First-principles data

We ran hybrid DFT (HSE06) on tetragonal Sn2TiO4 in P42/mbc, #135 and found that its calculated minimum direct band gap is 1.99 eV, its calculated electronic band gap Eg with SOC included is 1.95 eV and its calculated lowest direct energy gap with spin–orbit effects is 1.97 eV. As measured, Sn2TiO4 (P42/mbc) has an optical gap of 1.5 eV (roughly, the onset of the photovoltage, at an unstated temperature, by surface photovoltage spectroscopy, on a powder).